Measurements on ZrSe4Cl6 (Pccn, Z = 4, diffraction) yield a cell volume of 1225 Å³.
Measurements on TiH2 (Fm-3m, 12 atoms per cell, diffraction) yield a cell volume of 87.03 Å³.
By experiment, one obtains for ThO2 (Fm-3m, 12 atoms per cell, Guinier X-ray powder diffraction) a cell volume of 175.4 Å³.
Measurements on Si (diamond cubic, Fd-3m, 8 atoms per cell, 300 K, literature lattice parameter and thermal expansion data) yield a cell volume of 160.2 Å³.